{"compound": "hexagonal intermetallic AuLi", "space_group": "P63/mmc, hexagonal", "method": "SevenNet-l3i5 (machine-learned potential)", "volume [A^3/atom]": 20}
{"compound": "trigonal zirconium hafnium carbide ZrHf2C3", "space_group": "P-3m1, trigonal", "method": "PET-MAD-S 1.6 (machine-learned potential)", "volume [A^3/atom]": 13}
{"compound": "tetragonal barium platinum germanide BaPtGe3", "space_group": "I4mm, tetragonal", "measured": "volume 21.31 Å³/atom (293 K, diffraction)", "method": "DFT (r2SCAN)", "volume [A^3/atom]": 22}
{"compound": "hexagonal (SCl3)(AsF6)", "space_group": "P63, hexagonal", "method": "r2SCAN+D4", "volume [A^3/atom]": 20}
{"compound": "cubic Cr6GeSe", "space_group": "Pm-3, cubic", "method": "DFT (PBE)", "volume [A^3/atom]": 12}
{"compound": "cubic lithium technetium oxide LiTcO3", "space_group": "Pm-3m, cubic", "method": "DFT (r2SCAN)", "volume [A^3/atom]": 11}
{"compound": "monoclinic AlBN2", "space_group": "Cm, monoclinic", "system": "(100) biaxial strain, ε = +1.6%", "method": "DFT (LDA)", "volume [A^3/atom]": 9}
{"compound": "rhombohedral thallium nickel oxide TlNiO3", "space_group": "R3, rhombohedral", "measured": "TlNiO3 (P21/c): volume 10.66 Å³/atom (diffraction)", "method": "r2SCAN+U+rVV10", "volume [A^3/atom]": 11}
{"compound": "cubic diamond (C)", "system": "(001) biaxial strain, ε = +1.6%", "measured": "unstrained C (Fd-3m): volume 5.67 Å³/atom (diffraction)", "method": "DFT (PBE)", "volume [A^3/atom]": 6}
{"compound": "trigonal vanadium lead sulfide V2Pb15S3", "space_group": "P-3m1, trigonal", "method": "DFT (PBEsol)", "volume [A^3/atom]": 27}
{"compound": "YCuTe2", "space_group": "P3m1", "method": "DFT (r2SCAN)", "volume [A^3/atom]": 28}
{"compound": "tetragonal V(P2)(PO4)", "space_group": "P4/n, tetragonal", "method": "r2SCAN+U", "volume [A^3/atom]": 18}
{"compound": "cubic Mg2Si", "system": "(110) biaxial strain, ε = +1%", "measured": "unstrained Mg2Si (Fm-3m): volume 21.22 Å³/atom (diffraction)", "method": "DFT (r2SCAN)", "volume [A^3/atom]": 21}
{"compound": "Ba2LuTaO6", "space_group": "I4/mmm", "method": "DFT (r2SCAN)", "volume [A^3/atom]": 15}
{"compound": "InGaAlSb3", "space_group": "Imm2", "method": "PET-OMAD-S (machine-learned potential)", "volume [A^3/atom]": 31}
{"compound": "cubic palladium thallium boride Pd7TlB", "space_group": "F-43m, cubic", "method": "DFT (r2SCAN)", "volume [A^3/atom]": 15}
{"compound": "2H-CuInO2", "space_group": "P63/mmc", "measured": "CuInO2 (R-3m): volume 13.60 Å³/atom (diffraction)", "method": "DFT (r2SCAN)", "volume [A^3/atom]": 14}
{"compound": "cubic cesium sodium rhodium iodide Cs2NaRhI6", "space_group": "Fm-3m, cubic", "method": "r2SCAN+rVV10", "volume [A^3/atom]": 39}
{"compound": "LiPdSb", "space_group": "Cmcm", "method": "DFT (r2SCAN)", "volume [A^3/atom]": 19}
{"compound": "Ir2PtNiGe4", "space_group": "Pm", "method": "PET-OMat-S (machine-learned potential)", "volume [A^3/atom]": 16}
{"compound": "trigonal GeSb4Te7", "method": "vdW-DF-cx", "volume [A^3/atom]": 31}
{"compound": "BaMg2Cd2", "space_group": "P4/nmm", "method": "DFT (r2SCAN)", "volume [A^3/atom]": 30}
{"compound": "BaTi(BO3)2", "space_group": "P63/m", "measured": "BaTi(BO3)2 (R-3): volume 11.92 Å³/atom (diffraction)", "method": "r2SCAN+rVV10", "volume [A^3/atom]": 12}
{"compound": "tetragonal manganese iron phosphide MnFe2P", "space_group": "I-4, tetragonal", "method": "DFT (r2SCAN)", "volume [A^3/atom]": 12}
{"compound": "rock salt BaS", "space_group": "Fm-3m, cubic", "system": "(111) biaxial strain, ε = +0.75%", "measured": "unstrained BaS (Fm-3m): volume 32.58 Å³/atom (diffraction)", "method": "DFT (PBEsol)", "volume [A^3/atom]": 32}
{"compound": "orthorhombic magnesium titanium niobium nitride MgTiNb2N4", "space_group": "Pnnm, orthorhombic", "method": "DFT (r2SCAN)", "volume [A^3/atom]": 10}
{"compound": "orthorhombic yttrium nickel germanide YNiGe", "space_group": "Pnma, orthorhombic", "method": "DFT (r2SCAN)", "volume [A^3/atom]": 18}
{"compound": "A7 Sb", "measured": "volume 29.99 Å³/atom (78 K, diffraction)", "method": "DFT (PBEsol)", "volume [A^3/atom]": 30}
{"compound": "rhombohedral NaNCO", "space_group": "R3m, rhombohedral", "system": "at 2 GPa", "measured": "NaNCO (R3m) at ambient pressure: volume 13.93 Å³/atom (diffraction)", "method": "DFT (PBEsol)", "volume [A^3/atom]": 13}
{"compound": "famatinite-type InGa3P4", "space_group": "I-42m, tetragonal", "method": "DFT (r2SCAN)", "volume [A^3/atom]": 22}
{"compound": "hexagonal K2BC3N3", "space_group": "P-62m, hexagonal", "method": "DFT (r2SCAN)", "volume [A^3/atom]": 18}
{"compound": "trigonal indium gallium nitride In2GaN3", "space_group": "P-3m1, trigonal", "method": "GFN1-xTB (tight binding)", "volume [A^3/atom]": 13}